crystal; space group; case; functional; remark; result; experiment
NaPbAsTe₃; Cm; -; r2SCAN+rVV10; -; enthalpy of formation -0.4 eV atom⁻¹; -
BaAu₂S₂; I4₁/amd; -; r²SCAN; -; "ρ 7.30 g/cm3; formation energy with respect to competing phases -59 meV per atom; cohesive energy of the solid 4.06 eV atom⁻¹"; -
KMnCl₃; Pnma; -; r2SCAN+U+rVV10; -; "ρ 2.79 g/cm3; formation energy with respect to competing phases -29 meV per atom"; KMnCl3 (tetragonal perovskite): density 2.67 g/cm³ (flotation in toluene)
RbAuI₃; C2/m; -; r2SCAN+rVV10; or more; heaviest principal electron mass 50 mₑ; -
Cu₂ZrSI₄; I4/m; -; derived from perturbation theory for the dielectric response (r2SCAN); -; "largest principal refractive index 3.08; largest principal Born effective charge of Zr 11.24 e"; -
TaTiC₂; P4/mmm; -; LDA; -; V/N 10 Å³/atom; -
NbIr; P4/mmm; -; PBEsol; -; "elastic stiffness constant C13 205.9 GPa; elastic stiffness constant C33 471.6 GPa; elastic stiffness constant C44 147.6 GPa; directionally averaged bare plasma frequency 7.934 eV; bare in-plane plasma frequency ω_p,ab 7.984 eV; c-axis Drude plasma frequency 7.832 eV"; -
AlHfC₂; P6̄m2; -; r²SCAN; -; V/N 13 Å³/atom; -
B1 KI; -; -; r²SCAN; -; enthalpy of formation -1.7 eV atom⁻¹; formation enthalpy -330 kJ/mol (298 K, thermochemical table)
Ta₂WN₃; P6̄; -; r²SCAN; -; "DOS near E_F (about ±0.2 eV) 0.360 states/eV per atom; Hill-averaged shear modulus G_H 146.6 GPa; E_VRH 383.0 GPa; elastic stiffness constant C11 493.0 GPa; elastic stiffness constant C12 264.7 GPa; elastic stiffness constant C13 209.8 GPa"; -
B1 RbBr; -; -; PBEsol; without LO-TO splitting; highest Γ-point phonon frequency 86 cm-1; RbBr (Fm-3m): highest zone-centre phonon 88 cm⁻¹ (film, far-infrared transmission)
α-NaFeO2-type KBiS₂; -; -; r²SCAN; -; V/N 27 Å³/atom; volume 27.18 Å³/atom (293 K, diffraction)
NaCo₂O₄; P2₁/m; -; PBEsol; -; "ρ 4.55 g/cm3; density of states at the Fermi level 0.74 per eV per atom"; -
LuMn2P2; I4/mmm; -; r²SCAN; -; "largest site-resolved magnetic moment 2.34 Bohr magnetons; J_s 0.77 T; abs(P(E_F)) 17 %; FM stabilisation energy against the most favourable competing order 46 meV per magnetic atom"; -
zinc-blende ZnTe; -; -1% isotropic strain within the (110) plane; PBEsol+D3(BJ); -; CBM effective mass 0.10 mₑ; unstrained ZnTe (cubic, F-43m): electron mass 0.122 m_e
TiNi₂ZnAl₄; I4/mmm; -; phonons alone in r2SCAN, at 300 K; -; electron mean free path λ at 300 K (r2SCAN) 8.9 nm; -